First-principles data

Within DFT-r2SCAN, MnNi<sub>5</sub>Pt<sub>2</sub> (space group Pbam) is found to have an E<sub>hull</sub> of 23 meV atom⁻¹, a cohesive energy of 4.94 eV atom⁻¹, an electronic DOS g(E<sub>F</sub>) of 0.75 per eV per atom, a band value of the electronic specific heat coefficient of 14.24 mJ/(mol K²), a volumetric mass density of 12.5 g/cm3 and a SOC-corrected formation energy of -0.208 eV atom⁻¹. HfMoGe<sub>2</sub> (space group R-3m) was studied in PBEsol+DMFT, where its linear specific heat coefficient γ equals 6.412 mJ/(mol K²). Within r2SCAN+rVV10, Rb8I4Br3Cl (space group R-3m) is found to have an isochoric heat capacity C<sub>V</sub> at T = 50 K of 285 J/(mol K), an isochoric heat capacity C<sub>V</sub> at T = 100 K of 365 J/(mol K), an isochoric heat capacity C<sub>V</sub> at T = 200 K of 390 J/(mol K), an isochoric heat capacity C<sub>V</sub> at T = 298 K of 395 J/(mol K), an isochoric heat capacity C<sub>V</sub> at T = 600 K of 398 J/(mol K) and an isochoric heat capacity C<sub>V</sub> at T = 1000 K of 398 J/(mol K). VNiGa (space group F-43m) (element: Ni) was studied in r2SCAN, harmonic, at constant volume, where its r2SCAN harmonic phonon heat capacity at 298 K equals 67.5 J/(mol K). La<sub>3</sub>GeSe<sub>6</sub> (space group Cmc2<sub>1</sub>) was studied in r2SCAN+rVV10, where its E<sub>hull</sub> equals 91 meV atom⁻¹, its cohesive energy equals 5.06 eV atom⁻¹, its electronic DOS g(E<sub>F</sub>) equals 0.38 per eV per atom, its band value of the electronic specific heat coefficient equals 8.9 mJ/(mol K²) and its volumetric mass density equals 5.40 g/cm3. amorphous Si25Sb15Se60 was studied in r2SCAN+rVV10 (remark: a learned potential made the glass), where its vibrational entropy S<sub>vib</sub> at room temperature equals 4.50 k_B per atom and its vibrational zero-point energy equals 35.0 meV atom⁻¹. quadruple perovskite SrCu<sub>3</sub>Fe<sub>4</sub>O<sub>12</sub> (space group Im-3) was studied in r2SCAN+U, where its E<sub>hull</sub> equals 38 meV atom⁻¹, its electronic DOS g(E<sub>F</sub>) equals 0.21 per eV per atom, its band value of the electronic specific heat coefficient equals 9.8 mJ/(mol K²) and its volumetric mass density equals 5.71 g/cm3. In the lab, TiSi2 (Fddd) shows a Sommerfeld coefficient of 3.36 mJ/(mol K²) (from 1.6 to 22 K, from the heat capacity, on a single crystal). Within PBEsol+DMFT, C49 titanium disilicide (TiSi2) (space group Cmcm) is found to have a linear specific heat coefficient γ of 1.806 mJ/(mol K²).